First-principles data

PBEsol run on AlN [P42/mnm], +1% equibiaxial strain in (110) finished: lowest optical phonon at the zone centre (negative if imaginary) = 145.9 cm⁻¹, mean lattice thermal conductivity at 300 K = 202.7 W/(m K), lattice thermal conductivity across the c axis at 300 K = 176.0 W/(m K), lattice thermal conductivity along the c axis at 300 K = 256.2 W/(m K), mean lattice thermal conductivity at 300 K with a single isotope of each element = 202.9 W/(m K) [expt.: unstrained AlN (P63mc): thermal conductivity 285 W/(m K) (295 K); unstrained AlN (wurtzite, P63mc): thermal conductivity 2.5 W/(cm K) (single crystal, 300 K)]
r2SCAN run on Li2AlGaSe4 [I-4] finished: lowest optical phonon at the zone centre (negative if imaginary) = 78.94 cm⁻¹, mean electronic relative permittivity = 4.936, long-wavelength refractive index (mean over directions) = 2.222, birefringence (extraordinary less ordinary index) = 0.062
rVV10 run on GeF4 [I-43m], at 2 GPa finished: lowest optical phonon at the zone centre (negative if imaginary) = 157.5 cm⁻¹
MACE-MPA-0 (machine-learned potential) run on TiPd2O6 [P-31m] finished: lowest optical phonon at the zone centre (negative if imaginary) = 166.5 cm⁻¹
PBEsol run on Nb5Sn [Cmmm] finished: lowest optical phonon at the zone centre (negative if imaginary) = 89.48 cm⁻¹
PBEsol run on Mn2GeS4 [I-42m] finished: lowest optical phonon at the zone centre (negative if imaginary) = 71.76 cm⁻¹
r2SCAN+D3(BJ) run on CsKOsO4 [I-4] finished: lowest optical phonon at the zone centre (negative if imaginary) = 59.89 cm⁻¹, mean electronic relative permittivity = 2.410, long-wavelength refractive index (mean over directions) = 1.552
PBEsol run on AgCuMgSnTe4 [I-4], under uniaxial strain of +2% in the [001] direction, other dimensions fixed finished: lowest optical phonon at the zone centre (negative if imaginary) = 37.53 cm⁻¹
LDA run on CrCo2 [P63/mmc] finished: lowest optical phonon at the zone centre (negative if imaginary) = 88.35 cm⁻¹
r2SCAN run on MgZrTeO6 [P312], +3% equibiaxial strain in (11-20) finished: lowest optical phonon at the zone centre (negative if imaginary) = 62.84 cm⁻¹
r2SCAN run on Cd6TiO8 [Fm-3m] finished: lowest optical phonon at the zone centre (negative if imaginary) = 59.09 cm⁻¹, birefringence (extraordinary less ordinary index) = 0.000
HSE06 run on BaSrBiVO6 [R3], in the unit cell of BaSrBiSbO6 finished: lowest optical phonon at the zone centre (negative if imaginary) = 93.58 cm⁻¹